Ce₃Pt₃Bi₄ (I-43d), at T = 300 K
functional: r2SCAN+rVV10
cubic anharmonic force as a percentage of the harmonic force at classical thermal displacements: 23
4ph percentage of the scattering rate of heat-carrying modes: 5
percentage of lattice thermal conductivity from wave-like tunnelling: 12

Sc₅Sb₄Se (Immm)
functional: DFT (r2SCAN)
net magnetization: 0.00 Bohr magnetons per atom

rock-salt BaSe (Fm-3m), on the r2SCAN+rVV10 structure
functional: r2SCAN+rVV10 with independent particles and HSE06's gap, where absorption reaches 1 per μm
remark: by direct transitions alone, 0.23 eV above the indirect gap
calculated optical band gap: 3.04 eV
experiment: band gap = 3.6 eV

Mg2Ni2Ga (C2/c)
functional: DFT (r2SCAN)
formation enthalpy: -0.28 eV per atom

SrGeOS₂ (P2₁2₁2₁)
functional: DFT (r2SCAN)
remark: signs depend on the cell's orientation
piezoelectric charge coefficient d14: -7.3 pC/N
piezoelectric charge coefficient d25: -2.8 pC/N
piezoelectric charge coefficient d36: -4.4 pC/N

BaCuTeF (P4/nmm)
functional: r2SCAN + spin-orbit coupling
spin splitting of the valence band: 0.00 meV
valence-band spin-splitting constant: 0.00 eV Å
magnitude of the conduction-band spin splitting: 0.00 meV
SOC-induced spin-splitting parameter α (conduction band): 0.00 eV Å

Li₂CuFeO₄ (P2/m)
functional: r2SCAN+U
3d orbital population per Cu atom (occupied states): 9.0
centre of gravity of the occupied Cu 3d states with respect to the top of the valence band: -5.06 eV
3d orbital population per Fe atom (occupied states): 5.7
centre of gravity of the occupied Fe 3d states with respect to the top of the valence band: -5.70 eV
2p orbital population per O atom (occupied states): 5.2
centre of gravity of the occupied O 2p states with respect to the top of the valence band: -2.89 eV

CaSF (Cmce), at T = 600 K
functional: DFT (r2SCAN)
upper cut-off frequency enclosing 50% of the integrated spectral thermal conductivity κ(ω) for 100 nm grains: 95 cm⁻¹
upper cut-off frequency enclosing 90% of the integrated spectral thermal conductivity κ(ω) for 100 nm grains: 207 cm⁻¹

film of Ia-3 Lu₂O₃(100) on P-42₁m BaSe₃(001)
functional: r2SCAN+rVV10 with HSE06 band edges
VBM of Lu₂O₃ relative to BaSe₃: -1.74 eV
CBM of Lu₂O₃ relative to BaSe₃: 2.12 eV

Ca₂AlZr₃N₄ (P6₃/mmc)
functional: DFT (r2SCAN)
crystal density: 4.82 g/cm³
energy relative to the most stable decomposition products: 95 meV per atom
crystal binding energy relative to isolated atoms: 5.85 eV per atom
total density of states (TDOS) at E_F: 0.36 per eV per atom

ScZrTi (P-3m1)
functional: DFT (r2SCAN)
shear elastic modulus: 40.8 GPa
E: 105 GPa
Poisson's ratio σ: 0.29
crystal density: 4.68 g/cm³
bulk modulus (K): 82.5 GPa
Ranganathan–Ostoja-Starzewski anisotropy index: 0.07

Ga₄SbSe₃ (I4/mmm)
functional: DFT (PBEsol)
volume per atom: 20.8 A^3/atom